Calculated properties

| compound | symmetry | system | functional | remark | result | measured |
|---|---|---|---|---|---|---|
| non-crystalline Al-W (25 at.% W, balance Al) | - | - | DFT (r2SCAN) | a learned potential made the glass; some cells are partly ordered | material density 6.89 g/cm3 | - |
| SrIr4Si2 | P42/mnm | - | DFT (r2SCAN) | - | Ir 5d orbital occupancy per atom 8.1; band center ε_5d − EF of occupied Ir states -3.25 eV; Si 3p orbital occupancy per atom 2.9; band center ε_3p − EF of occupied Si states -4.22 eV | - |
| Mg3GaBi2 | C2/m | - | r2SCAN+rVV10 | - | reflectivity (450 nm) 66 %; reflectivity (550 nm) 64 %; reflectivity (633 nm) 57 %; reflectivity (650 nm) 56 % | - |
| Chevrel phase TmMo6Se8 | - | - | DFT (r2SCAN) | - | shear modulus μ 38.5 GPa; elastic modulus (E) 99.9 GPa; negative ratio of transverse to axial strain 0.30; D_calc 7.47 g/cm3; bulk modulus B 77.9 GPa; universal anisotropy index A^U 1.4 | - |
| Sr2CuGaO3S | P4/nmm | - | PBEsol+D3 | - | calculated smallest valence-to-conduction band gap at the same k-point 0.649 eV | band gap 2.43 eV (powder, diffuse reflectance) |
| TiBr2 | P63mc | - | r2SCAN+U+rVV10 | - | ΘCW -115 K | TiBr2 (phase not stated): Curie-Weiss temperature -1110 K (90 to 300 K) |
| Ti4CoAl3 (010) | Cm | 6.0-Å-thick slab | DFT (r2SCAN) | - | average nearest-neighbor distance ⟨dNN⟩ 2.461 Å; separation of the closest pair of atoms 2.215 Å | - |
| ordered Hf0.5Ti2.5Mn2 | P4/mmm | - | DFT (r2SCAN) | - | intraband plasma frequency 3.88 eV; rms band velocity at the Fermi level 2.89 ×10⁵ m/s; resistivity–mean free path product (ρλ) 10.0 ×10⁻¹⁶ Ω m²; minimum unscreened plasma frequency 2.13 eV; maximum plasma frequency 4.50 eV; ρλ product along the best axis 7.46 ×10⁻¹⁶ Ω m² | - |
| Sc4Ag2InAl (10-10) | R-3m | 4.2-Å-thick slab | DFT-PBEsol | - | work function 3.60 eV | - |
| Ba6Rh2S | R-3 | - | DFT (r2SCAN) | - | EFG tensor eigenvalue Vzz for Ba -9.64 ×10²¹ V/m²; asymmetry parameter of the electric field gradient at Ba 0.38; magnitude of e²qQ/h at the Ba site 55.0 MHz; max. NQR freq. (Ba) 28.2 MHz; EFG tensor eigenvalue Vzz for Rh -1.93 ×10²¹ V/m²; asymmetry parameter of the electric field gradient at Rh 0.00 | - |
| KNaTa2O6 | Amm2 | biaxial ε∥ = -1.5%, (100) plane | SevenNet-0 (machine-learned potential) | - | energy relative to the unstrained structure 8.579 meV per atom; ⟨σ∥⟩ (tension positive) -7.412 GPa | - |
| AgGaSe2 | R-3m | - | DFT (r2SCAN) | - | calculated smallest valence-to-conduction band gap at the same k-point 0.661 eV | AgGaSe2 (I-42d): band gap 1.8 eV (powder, optical band gap) |
| TaCoNiRu | Pmmm | - | DFT (r2SCAN) | - | elastic constant C44 155 GPa; elastic constant C55 173 GPa; elastic constant C66 158 GPa | - |
| BeZnHg4TeSe5 | Cm | - | DFT (r2SCAN) | - | maximum phonon frequency at Γ (simulation cell) 431.7 cm^-1; ΔE_mix vs. Cm Be2Hg4TeSe5 and Cm Zn2Hg4TeSe5 7.898 meV per atom | - |
| Ta5W4Cu (110) | P4/mmm | 9.1-Å-thick slab | DFT (r2SCAN) | - | average nearest-neighbor distance ⟨dNN⟩ 2.694 Å; film thickness (nucleus to nucleus) 6.768 Å; separation of the closest pair of atoms 2.635 Å | - |
| TlCuMnTe2 | I-4m2 | - | r2SCAN+rVV10 | - | energy above the convex hull 0.0 meV per atom; energy of cohesion 3.36 eV per atom; D_calc 7.33 g/cm3; formation energy E_f calculated with spin–orbit coupling (SOC) -0.337 eV per atom | - |